Formula  Space group  System  Functional  Result  measured
zirconium ruthenium antimonide Zr2Ru3Sb2  R3m, #160  hole carriers  HSE06 + spin-orbit coupling  absolute Seebeck coefficient S(T = 900 K) at doping level N = 1e+18 cm⁻³ 593 μV/K; absolute Seebeck coefficient S(T = 900 K) at doping level N = 1e+19 cm⁻³ 429 μV/K; absolute Seebeck coefficient S(T = 900 K) at doping level N = 1e+20 cm⁻³ 241 μV/K; absolute Seebeck coefficient S(T = 900 K) at doping level N = 1e+21 cm⁻³ 91 μV/K  -
magnesium copper sulfide MgCuS2  P3m1, #156  (11-20) slab, 3.8 Å slab  DFT (LDA)  electron work function 5.8 eV  -
La-Au-Ga compound La4Au3Ga  Pmm2, #25  -  DFT-PBEsol  theoretical VBM–CBM gap 0.0 eV  -
Ti4Ge2CO  P-3m1, #164  -  DFT (r2SCAN)  C 2p orbital occupancy per atom 3.3; normalized first moment of the occupied C 2p projected density of states about E_F -3.75 eV; O 2p orbital occupancy per atom 5.0; normalized first moment of the occupied O 2p projected density of states about E_F -7.56 eV  -
Cs2Sn2Sb2Te  C2/m, #12  119Sn Mössbauer spectrum  r²SCAN+rVV10  Sn isomer shift relative to CaSnO3 or SnO2 2.58 mm/s; Mössbauer quadrupole splitting of tin 0.15 mm/s; V_zz at the Sn nucleus -1.85 ×10²¹ V/m²; η of the EFG at Sn 0.12  -
Ca6PN2I3  C2/m  -  r²SCAN+rVV10  V/N 25 Å³ per atom  -
NaMn2H2Si3BO11  P-1, #2  (010) slab, terminated by O over 2 O, from the bulk band edges  r²SCAN+U  conduction band minimum below the vacuum level 2.0 eV  -
Fe-Ga compound Fe3Ga4  C2/m, #12  -  DFT (r2SCAN)  V/N 14 Å³ per atom  volume 13.88 Å³/atom (diffraction)
Sr6Sc2Al4O15  C2  Sr on Sc's site, in the growth that favours it most  r²SCAN with HSE06 band edges  formation energy at the VBM for charge state +1 1.42 eV; formation energy at the VBM for charge state 0 1.80 eV; formation energy at the VBM for charge state -1 3.24 eV  -
Sc-Mg-In compound ScMg5In6  Immm, #71  -  DFT (r2SCAN)  ε_2 at 0.5 eV excluding the intraband (Drude) term 100; ε_2 at 0.75 eV excluding the intraband (Drude) term 66; ε_2 at 1 eV excluding the intraband (Drude) term 49; ε_2 at 1.25 eV excluding the intraband (Drude) term 43; ε_2 at 1.5 eV excluding the intraband (Drude) term 36; ε_2 at 2 eV excluding the intraband (Drude) term 23  -
Zr-Rh-Zn compound ZrRhZn  P-62m, #189  -  DFT (r2SCAN)  theoretical VBM–CBM gap 0.0 eV  -
TlCaTeBr  R3m, #160  -  r²SCAN shifted to the HSE06 gap + spin-orbit coupling  theoretical absorption edge offset above E_g 0.48 eV; direct absorption onset at α = 10 μm⁻¹ 3.08 eV; α at 589 nm (direct transitions only) 0.00 per μm; ideal solar conversion efficiency of a 0.5 micron thick PV cell without phonon-assisted absorption 6.2 %  -